Computed values

Ca₂S₃Sn (P2₁/c) by hybrid DFT (HSE06) -> calculated min. direct gap 1.79 eV, bandgap calculated with spin–orbit coupling (SOC) 1.68 eV, D_calc 3.40 g/cm³, E_compound − E_competing phases 36 meV per atom
Al₂O₂Te (Cmmm) by hybrid DFT (HSE06) -> calculated min. direct gap 1.39 eV
ClIO₄Ta₂ (C2/m) by r2SCAN+rVV10 -> calculated min. direct gap 0.98 eV
KYMgTe3 (Cmcm) by hybrid DFT (HSE06) -> calculated min. direct gap 2.45 eV
CaLa₂Te₄ (R3̄m) by DFT (PBE) -> calculated min. direct gap 1.81 eV
O₃SbTa (I4̄) by hybrid DFT (HSE06) -> calculated min. direct gap 1.58 eV
MgCuP (Pnma) by hybrid DFT (HSE06) -> calculated min. direct gap 1.45 eV
BrClPd (P3m1) by hybrid DFT (HSE06) -> calculated min. direct gap 2.37 eV
InLuPbS₄ (Pnma) by hybrid DFT (HSE06) -> calculated min. direct gap 2.76 eV, D_calc 6.44 g/cm³
BrITl₂ (Fm3̄m) by hybrid DFT (HSE06) -> calculated min. direct gap 2.35 eV
NaNbO₆Rh₂ (C2/m) by DFT (r2SCAN) -> calculated min. direct gap 1.87 eV
Cs2LiAgPo2 (Pmma) by hybrid DFT (HSE06) -> calculated min. direct gap 1.44 eV, bandgap calculated with spin–orbit coupling (SOC) 0.79 eV
BO₃Tl (R3̄c) by hybrid DFT (HSE06) -> calculated min. direct gap 2.79 eV
NaPaF6 (P42/m) by hybrid DFT (HSE06) -> calculated min. direct gap 6.42 eV
AsH₇Si₇ (P1) by hybrid DFT (HSE06) -> calculated min. direct gap 2.69 eV
Ca₂PbSnTe₄ (P4/mmm) by hybrid DFT (HSE06) -> calculated min. direct gap 0.79 eV
C₂Cs₂MgO₆ (R3̄m) by hybrid DFT (HSE06) -> calculated min. direct gap 6.03 eV
Cl₆OsRb (R3̄) by hybrid DFT (HSE06) -> calculated min. direct gap 2.48 eV, D_calc 3.35 g/cm³
ZnBeSe2 (P63mc) by hybrid DFT (HSE06) -> calculated min. direct gap 3.37 eV
Cs3Zr2Cl9 (P63/mmc) by r2SCAN+rVV10 -> calculated min. direct gap 0.89 eV
α-vanadia by r2SCAN+rVV10 -> calculated min. direct gap 2.37 eV; vs experiment: smallest direct gap = 2.3 eV (powder, diffuse reflectance)
Ca₄C₃H₄ (C2/m) by r2SCAN+rVV10 -> calculated min. direct gap 1.50 eV
FeGeF8 (C2/m) by r2SCAN+U -> calculated min. direct gap 1.68 eV
Sr3Zr2O7 (Cmc21) by DFT (r2SCAN) -> calculated min. direct gap 4.34 eV
FeNa₂O₃ (C2) by hybrid DFT (HSE06) -> calculated min. direct gap 2.19 eV, D_calc 3.88 g/cm³
cubic perovskite F₃HgRb by hybrid DFT (HSE06) -> calculated min. direct gap 5.16 eV
CsLaO2 (P63/mmc) by hybrid DFT (HSE06) -> calculated min. direct gap 4.32 eV
Li4Ga3Si3O12Cl (P-43n) by r2SCAN+rVV10 -> calculated min. direct gap 5.19 eV
CsF₅Ti (P4/mmm) by DFT (PBEsol) -> calculated min. direct gap 4.26 eV
lithium metaborate (Pca2₁) by hybrid DFT (HSE06) -> calculated min. direct gap 10.24 eV; vs experiment: LiBO2 (P21/c): optical gap = 7.56 eV (vacuum-UV transmission cutoff)
WMo2Te6 (P-6m2) by HSE06+D3 -> calculated min. direct gap 1.61 eV, D_calc 8.27 g/cm³, E_compound − E_competing phases 78 meV per atom
CuMg2GaS4 (I-42m) by r2SCANh -> calculated min. direct gap 2.85 eV, D_calc 3.13 g/cm³, E_compound − E_competing phases 36 meV per atom